* YPa2O6 (space group Immm): r²SCAN energy above the hull (EAH) 0.0 meV/atom, cohesive energy (E$_{coh}$) 7.74 eV per atom, D(E$_F$) 0.34 per eV per atom, unenhanced Sommerfeld coefficient γ 7.20 mJ/(mol K²), mass density 9.07 g/cm3, formation energy with SOC -3.990 eV per atom
* CuVO$_3$ (space group Im-3): PBEsol+DMFT Sommerfeld parameter γ 26.725 mJ/(mol K²)
* Ni5SbSe2 (space group I4/mmm): r2SCAN+rVV10 energy above the hull (EAH) 0.0 meV/atom, cohesive energy (E$_{coh}$) 4.35 eV per atom, D(E$_F$) 0.66 per eV per atom, unenhanced Sommerfeld coefficient γ 12.48 mJ/(mol K²), mass density 7.81 g/cm3, formation energy with SOC -0.252 eV per atom
* BaPd$_2$Al$_2$ (space group I4/mmm): r²SCAN energy above the hull (EAH) 64 meV/atom, cohesive energy (E$_{coh}$) 4.18 eV per atom, D(E$_F$) 0.46 per eV per atom, unenhanced Sommerfeld coefficient γ 5.45 mJ/(mol K²), mass density 6.11 g/cm3
* ZrCrAl$_5$ (space group P4/mmm): r²SCAN energy above the hull (EAH) 122 meV/atom, cohesive energy (E$_{coh}$) 4.15 eV per atom, D(E$_F$) 0.36 per eV per atom, unenhanced Sommerfeld coefficient γ 5.95 mJ/(mol K²), mass density 3.84 g/cm3
* RbSbTeO$_6$ (space group Imma), element: Rb: r2SCAN, harmonic r2SCAN ratio of the top to the bottom of the first phonon gap (1 if gapless) 1.21, r2SCAN zero-point vibrational energy 68.5 meV/atom, phonon entropy at 298 K calculated with r2SCAN 195.3 J/(mol K), Rb phonon band center from r2SCAN 59 1/cm, mean force constant of Rb (r2SCAN) 20 N/m
* Mg2In6Sn (space group P-1): r²SCAN cohesive energy (E$_{coh}$) 2.39 eV per atom, D(E$_F$) 0.40 per eV per atom, unenhanced Sommerfeld coefficient γ 8.46 mJ/(mol K²), mass density 6.26 g/cm3, formation energy with SOC -0.049 eV per atom
* CaP6N12H4 (space group Cmce): r²SCAN constant-volume heat capacity at 50 K 23 J/(mol K), constant-volume heat capacity at 100 K 80 J/(mol K), constant-volume heat capacity at 200 K 198 J/(mol K), constant-volume heat capacity at 298 K 288 J/(mol K), constant-volume heat capacity at 600 K 435 J/(mol K), constant-volume heat capacity at 1000 K 501 J/(mol K)
* Ta4RhSn (space group I422): PBEsol+DMFT Sommerfeld parameter γ 12.648 mJ/(mol K²)
* Mg$_4$ZnIn$_5$ (space group P4/mmm): r²SCAN energy above the hull (EAH) 49 meV/atom, cohesive energy (E$_{coh}$) 2.11 eV per atom, D(E$_F$) 0.37 per eV per atom, unenhanced Sommerfeld coefficient γ 8.7 mJ/(mol K²), mass density 5.52 g/cm3
* Ag$_6$CrF$_{12}$ (space group R-3): r²SCAN phonon entropy S$_{ph}$(50 K) 95 J/(mol K), phonon entropy S$_{ph}$(100 K) 239 J/(mol K), phonon entropy S$_{ph}$(200 K) 471 J/(mol K), phonon entropy S$_{ph}$(298 K) 635 J/(mol K), phonon entropy S$_{ph}$(600 K) 948 J/(mol K), phonon entropy S$_{ph}$(1000 K) 1186 J/(mol K)
* RbSn4S8 (space group C2/m): r2SCAN+rVV10 constant-volume heat capacity at 50 K 88 J/(mol K), constant-volume heat capacity at 100 K 188 J/(mol K), constant-volume heat capacity at 200 K 276 J/(mol K), constant-volume heat capacity at 298 K 300 J/(mol K), constant-volume heat capacity at 600 K 318 J/(mol K), constant-volume heat capacity at 1000 K 322 J/(mol K)
* InGaSiF$_6$ (space group P3m1): r²SCAN phonon entropy S$_{ph}$(50 K) 68.4 J/(mol K), phonon entropy S$_{ph}$(100 K) 131.4 J/(mol K), phonon entropy S$_{ph}$(200 K) 221.4 J/(mol K), phonon entropy S$_{ph}$(298 K) 288.9 J/(mol K), phonon entropy S$_{ph}$(600 K) 428.4 J/(mol K), phonon entropy S$_{ph}$(1000 K) 538.2 J/(mol K)
* Sr$_2$AgCuO$_4$ (space group P4/mmm): PBEsol+DMFT Sommerfeld parameter γ 0.648 mJ/(mol K²)
* Sc5PdAg4 (space group P4/mmm): r²SCAN energy above the hull (EAH) 2 meV/atom, cohesive energy (E$_{coh}$) 3.96 eV per atom, D(E$_F$) 0.66 per eV per atom, unenhanced Sommerfeld coefficient γ 15.6 mJ/(mol K²), mass density 6.50 g/cm3
* Y$_2$Nb$_3$Ge$_4$ (space group P2$_1$/c): r²SCAN energy above the hull (EAH) 10 meV/atom, cohesive energy (E$_{coh}$) 5.59 eV per atom, D(E$_F$) 0.47 per eV per atom, unenhanced Sommerfeld coefficient γ 9.99 mJ/(mol K²), mass density 7.31 g/cm3
* SnNi$_3$ (space group I4/mmm): PBEsol+DMFT Sommerfeld parameter γ 11.020 mJ/(mol K²); vs observed: SnNi3 (P63/mmc): Sommerfeld coefficient 9 mJ/(mol K²) (from the heat capacity, on a polycrystal)
* EuAmV2O8 (space group I-4m2): r²SCAN energy above the hull (EAH) 0.0 meV/atom, cohesive energy (E$_{coh}$) 6.05 eV per atom, D(E$_F$) 0.78 per eV per atom, unenhanced Sommerfeld coefficient γ 22.0 mJ/(mol K²), mass density 6.13 g/cm3, formation energy with SOC -3.035 eV per atom
* RuNi$_2$Al$_3$ (space group P4/mmm): r²SCAN softest optical mode frequency at q = 0 (negative if unstable) 136.2 1/cm, directionally averaged linear coefficient of thermal expansion (CTE) at 300 K 9.322 ppm/K, CTE perpendicular to c at 300 K 9.211 ppm/K, c-axis coefficient of thermal expansion (CTE) at 300 K 9.545 ppm/K, Grüneisen parameter at 300 K 1.745, C$_P$(T = 300 K) 135.42 J/(mol K)
* CaRu$_2$GeAs (space group I4mm): PBEsol+DMFT Sommerfeld parameter γ 7.465 mJ/(mol K²)
* Hf$_2$Ni$_9$Ge (space group P4/mmm), double counting: fixed, bands: pbesol, kelvin: 600: PBEsol+DMFT at 600 K with a fixed double counting spectral weight on magnetic ions normalised to the total at the poorer edge of the DMFT energy gap, assigned 0 if there is no gap or a broad band sets it 0.00 %, electronic heat capacity coefficient by DMFT 5 mJ/(mol K²)
* Fe$_4$Ni$_3$Si (space group Immm): r²SCAN energy above the hull (EAH) 74 meV/atom, cohesive energy (E$_{coh}$) 4.82 eV per atom, D(E$_F$) 0.56 per eV per atom, unenhanced Sommerfeld coefficient γ 10.56 mJ/(mol K²), mass density 7.82 g/cm3
* Ti2Mn3Al (space group P63/mmc), double counting: fixed, bands: pbesol, kelvin: 600: PBEsol+DMFT at 600 K with a fixed double counting spectral weight on magnetic ions normalised to the total at the poorer edge of the DMFT energy gap, assigned 0 if there is no gap or a broad band sets it 0.00 %, electronic heat capacity coefficient by DMFT 25.2 mJ/(mol K²)
* YTa$_2$Fe$_3$ (space group P4/mmm): r²SCAN energy above the hull (EAH) 140 meV/atom, cohesive energy (E$_{coh}$) 5.61 eV per atom, D(E$_F$) 0.43 per eV per atom, unenhanced Sommerfeld coefficient γ 6.00 mJ/(mol K²), mass density 10.86 g/cm3, formation energy with SOC 0.058 eV per atom
* ScRuZn4 (space group F-43m): r²SCAN energy above the hull (EAH) 0.0 meV/atom, cohesive energy (E$_{coh}$) 3.06 eV per atom, D(E$_F$) 0.60 per eV per atom, unenhanced Sommerfeld coefficient γ 8.46 mJ/(mol K²), mass density 7.88 g/cm3
* Fe2S3 (space group P21/m): PBEsol+DMFT Sommerfeld parameter γ 16.460 mJ/(mol K²)
* BiNi$_2$ScO$_6$ (space group R3): r2SCAN+U constant-volume heat capacity at 50 K 21 J/(mol K), constant-volume heat capacity at 100 K 72 J/(mol K), constant-volume heat capacity at 200 K 154 J/(mol K), constant-volume heat capacity at 298 K 196 J/(mol K), constant-volume heat capacity at 600 K 234 J/(mol K), constant-volume heat capacity at 1000 K 243 J/(mol K)
* Na$_3$Pu$_2$VSe$_6$ (space group C2/m): r²SCAN energy above the hull (EAH) 22 meV/atom, cohesive energy (E$_{coh}$) 4.02 eV per atom, D(E$_F$) 0.17 per eV per atom, unenhanced Sommerfeld coefficient γ 4.9 mJ/(mol K²), mass density 6.04 g/cm3, formation energy with SOC -1.559 eV per atom
* amorphous Zr$_{60}$Ta$_{14}$B$_{26}$ (at.%): r²SCAN (remark: a learned potential made the glass) vibrational entropy at 300 K 3.70 k_B per atom, zero-point vibrational energy 43.3 meV/atom
* Ru$_5$Si$_3$ (space group Pbam): r²SCAN energy above the hull (EAH) 38 meV/atom, cohesive energy (E$_{coh}$) 6.14 eV per atom, D(E$_F$) 0.66 per eV per atom, unenhanced Sommerfeld coefficient γ 12.48 mJ/(mol K²), mass density 9.52 g/cm3
* W$_2$NiIr (space group Pmmm): r²SCAN energy above the hull (EAH) 92 meV/atom, cohesive energy (E$_{coh}$) 7.02 eV per atom, D(E$_F$) 0.63 per eV per atom, unenhanced Sommerfeld coefficient γ 5.92 mJ/(mol K²), mass density 18.24 g/cm3, formation energy with SOC -0.082 eV per atom
* RbLa$_9$Ir$_4$O$_{24}$ (space group I4/m): r²SCAN constant-volume heat capacity at 50 K 182 J/(mol K), constant-volume heat capacity at 100 K 388 J/(mol K), constant-volume heat capacity at 200 K 650 J/(mol K), constant-volume heat capacity at 298 K 775 J/(mol K), constant-volume heat capacity at 600 K 897 J/(mol K), constant-volume heat capacity at 1000 K 927 J/(mol K)